First-principles data

Calculations on MoN (P6$_3$/mmc) ((10$\bar{1}$0) biaxial strain, ε = -1.2%) with HSE06 (remark: without LO-TO splitting) yield a highest phonon wavenumber at q = 0 (without LO–TO splitting) of 658 cm-1.
Calculations on NiCo$_2$Si$_2$ (P3m1) with GGA-PBEsol (remark: without LO-TO splitting) yield a highest phonon wavenumber at q = 0 (without LO–TO splitting) of 470 cm-1.
Calculations on solid hydrogen peroxide (HO) (P41212) (+2.4% biaxial strain in the (110) plane, other dimensions held) with LDA (remark: doubtful: the cell may not be fully relaxed; without LO-TO splitting) yield a highest phonon wavenumber at q = 0 (without LO–TO splitting) of 2567 cm-1.
With r2SCAN+D3(BJ), we obtain for La$_2$SnBr$_2$ (P$\bar{3}$m1) (remark: without LO-TO splitting) a highest phonon wavenumber at q = 0 (without LO–TO splitting) of 154 cm-1.
Calculations on GaSiO$_3$ (P$\bar{3}$1m) (+2.25% shear deformation between [0001] and [11$\bar{2}$0]) with GGA-PBEsol (remark: without LO-TO splitting) yield a highest phonon wavenumber at q = 0 (without LO–TO splitting) of 800 cm-1.
With r2SCAN+U, we obtain for MgMn$_2$SnO$_6$ (R3) (remark: without LO-TO splitting) a highest phonon wavenumber at q = 0 (without LO–TO splitting) of 627 cm-1.
With r²SCAN, we obtain for MnPt$_2$Al (P4/mmm) (remark: not the ground state; without LO-TO splitting) a highest phonon wavenumber at q = 0 (without LO–TO splitting) of 351 cm-1.
Calculations on Sr$_3$CoN$_3$ (P6$_3$/m) with r²SCAN (remark: without LO-TO splitting) yield a highest phonon wavenumber at q = 0 (without LO–TO splitting) of 622 cm-1.
With GGA-PBEsol, we obtain for Pb$_6$HgSe$_7$ (I4/mmm) (remark: without LO-TO splitting) a highest phonon wavenumber at q = 0 (without LO–TO splitting) of 171 cm-1.
With r²SCAN, we obtain for t-ZrO$_2$ (uniaxial [001] strain of -1%) (remark: without LO-TO splitting) a highest phonon wavenumber at q = 0 (without LO–TO splitting) of 659 cm-1. In the lab, unstrained ZrO2 (tetragonal, P42/nmc) shows a highest zone-centre phonon of 648 cm⁻¹ (powder, Raman spectroscopy).
With r²SCAN, we obtain for InAu$_2$AsS$_4$ (P1) (remark: without LO-TO splitting) a highest phonon wavenumber at q = 0 (without LO–TO splitting) of 366 cm-1.
Calculations on a 2D form of Cs$_2$O with GGA-PBEsol (remark: without LO-TO splitting) yield a highest phonon wavenumber at q = 0 (without LO–TO splitting) of 322 cm-1.